Simulation summary

1. Cu1 Pd2 Rh1 (space group P4/mmm, #123): r2SCAN meta-GGA field gradient Vzz (Rh) -3.29 ×10²¹ V/m², field gradient's asymmetry (Rh) 0.00, field gradient Vzz (Pd) 1.50 ×10²¹ V/m², field gradient's asymmetry (Pd) 0.00, quadrupole coupling size (Pd) 23.9 MHz, highest NQR line (Pd) 7.17 MHz
2. Ag1 Ba1 O8 W2 (space group P-1, #2): r2SCAN meta-GGA elastic constant (C11) 143 GPa, elastic constant (C12) 69.5 GPa, elastic constant (C13) 39.8 GPa, elastic constant (C22) 160 GPa, elastic constant (C23) 50.9 GPa, elastic constant (C33) 62.6 GPa
3. NaCoInF6 (space group P-31c): r2SCAN+U shifted to the HSE06 gap refractive index at 589 nm (across c) 1.49, refractive index at 589 nm (along c) 1.44
4. Ge1 Ru4 Si3 (space group P4/mmm, #123): HSE06 hybrid DFT density of states within about 0.2 eV of the Fermi level 0.106 states/eV per atom
5. Ni1 Pd1 Rh1 V1 (space group I-4m2, #119): r2SCAN meta-GGA site moments (V) -0.76 μB, site moments (Ni) 0.61 μB, site moments (Rh) 0.36 μB, site moments (Pd) 0.15 μB
6. Mg3 O8 V2 (space group R-3m, #166), mobile holes (h⁺): HSE06 with spin–orbit coupling Seebeck coefficient at 300 K (doping 1e+18 per cm³) 764 μV/K, Seebeck coefficient at 300 K (doping 1e+19 per cm³) 565 μV/K, Seebeck coefficient at 300 K (doping 1e+20 per cm³) 367 μV/K, Seebeck coefficient at 300 K (doping 1e+21 per cm³) 172 μV/K
7. Cd2 Mg2 Se3 Te1 (space group C2, #5), mobile holes (h⁺): r2SCAN with spin–orbit coupling Seebeck coefficient at 300 K (doping 1e+18 per cm³) 529 μV/K, Seebeck coefficient at 300 K (doping 1e+19 per cm³) 336 μV/K, Seebeck coefficient at 300 K (doping 1e+20 per cm³) 170 μV/K, Seebeck coefficient at 300 K (doping 1e+21 per cm³) 62 μV/K
8. WRu2Pt (space group P4/mmm): r2SCAN meta-GGA electrons per atom (filled shells, W 5d) 4.7, band centre from the Fermi level (filled shells, W 5d) -3.69 eV, electrons per atom (filled shells, Ru 4d) 7.2, band centre from the Fermi level (filled shells, Ru 4d) -3.09 eV, electrons per atom (filled shells, Pt 5d) 8.7, band centre from the Fermi level (filled shells, Pt 5d) -4.70 eV
9. La1 N2 O1 Ta1 (space group P21/c, #14): r2SCAN meta-GGA (remark: without LO-TO splitting) top optical phonon 943 cm-1
10. Ag2 Te4 Ti1 Tl2 (space group P42/mcm, #132), neutral Vac_Ag: r2SCAN meta-GGA change of the net moment by a vacancy 0.00 μB
11. Cu1 Ir1 O6 Zn2 (space group P21/c, #14): HSE06 hybrid DFT calculated least direct gap 1.23 eV
12. Y2FeNpO8 (space group Cmmm): HSE06 hybrid DFT calculated band gap 2.7 eV
13. Sb2S3(100) covered by CuGaTe2(103): r2SCAN+rVV10 work of separation 0.257 J/m², shortest distance across 2.30 Å, interface dipole 0.327 eV
14. BaPtF6 (space group R-3): HSE06 hybrid DFT calculated band gap 4.9 eV
15. Cu2 Hg1 Se4 Si1 (space group I-42m, #121): vdW-DF2 elastic constant C44 26.89 GPa, Poisson's ratio (Hill average) 0.318, longitudinal speed of sound in a polycrystal 3.582 km/s, transverse speed of sound in a polycrystal 1.849 km/s, elastic Debye temperature 208.7 K
16. Sc5HfAl6 (space group Immm): r2SCAN meta-GGA mean Bader basin volume (Sc) 12.5 Å³, mean Bader basin volume (Hf) 19.9 Å³, mean Bader basin volume (Al) 24.3 Å³
17. Ba3Hf2O7 (space group I4/mmm), (001) surface, ending in O over Ba: r2SCAN meta-GGA tensile surface stress averaged over directions 1.5 N/m
18. Co1 Cr1 Ni2 (space group Pmmn, #59): r2SCAN with spin–orbit coupling orbital moments (spins along c, Co) 0.062 μB
19. Cu1 Ga4 Pd1 (space group I4/mcm, #140): r2SCAN meta-GGA interband ε2 (3 eV) 16, interband ε2 (5 eV) 5.7
20. Cr1 O3 Sc1(121) slab (space group Pnma, #62), outermost layer O, subsurface 2 O, O, O, Sc and Sc: r2SCAN+U moment within spheres of topmost atoms (Cr) 2.29 μB
21. K1 La1 S2 (space group R-3m, #166): HSE06 hybrid DFT calculated band gap 3.5 eV; vs experiment: K1 La1 S2 (R-3m): band gap = 3.82 eV (doped, band edge in photoluminescence excitation)
22. La4 Ni2 Zn3(001) slab (space group P2/m, #10), outermost layer La, subsurface La and Ni: r2SCAN meta-GGA work function 2.6 eV
23. O6 Se2 Sn1 (space group Pa-3, #205): r2SCAN meta-GGA highest mode slope 1.4 cm-1/GPa, highest mode Gruneisen parameter 0.07, least Gruneisen parameter of modes from 50 cm-1 -0.6, bulk modulus 41 GPa
24. Bi1 Si1 Te3 (space group P-31m, #162): r2SCAN+rVV10 bulk modulus 23 GPa
25. zinc-blende GaN (space group F-43m, #216), conduction-band electrons: r2SCAN with spin–orbit coupling Seebeck coefficient at 900 K (doping 1e+18 per cm³) -418 μV/K, Seebeck coefficient at 900 K (doping 1e+19 per cm³) -227 μV/K, Seebeck coefficient at 900 K (doping 1e+20 per cm³) -82 μV/K
26. As2 Fe1 Mg1 O7 (space group P21/c, #14): r2SCAN+U shifted to the HSE06 gap calculated onset above band gap 1.86 eV, onset of direct absorption at 10 per μm 5.44 eV, direct absorption at 589 nm 0.00 per μm, efficiency of an ideal solar cell 0.5 μm thick by direct absorption 0.4 %
27. Am1 K1 S4 Si1 (space group P21, #4): r2SCAN+rVV10 field gradient Vzz (K) 0.91 ×10²¹ V/m², field gradient's asymmetry (K) 0.42, quadrupole coupling size (K) 1.32 MHz, highest NQR line (K) 0.680 MHz, field gradient Vzz (Si) -1.03 ×10²¹ V/m², field gradient's asymmetry (Si) 0.50
28. HfZrB2 (space group Amm2): WC density of states within about 0.4 eV of the Fermi level 0.606 states/eV per atom
29. Al1 In2 Ir2 Ni1 Zr3 (space group Amm2, #38): r2SCAN meta-GGA states at Fermi level with spin-orbit coupling 0.37 per eV per atom
30. Ba1 In2 Nd2 O7 (space group P42/mnm, #136): r2SCAN meta-GGA electron density of states mass 0.38 m_e, effective density of conduction states at 300 K 5.8e+18 per cm³, distance to the next conduction band 0.20 eV, hole mass 1.0 m_e, hole density of states mass 2.6 m_e, effective density of valence states at 300 K 1.1e+20 per cm³
31. SrNbF7 (space group P21/m), at 300 K: r2SCAN meta-GGA frequency below which heat is carried in 100 nm grains (50%) 72 cm-1, frequency below which heat is carried in 100 nm grains (90%) 473 cm-1
32. SrPt2In2 (space group P-1), Al substituting for In (4-fold site), 1 in 12: GGA-PBEsol density of states within about 0.4 eV of the Fermi level 0.477 states/eV per atom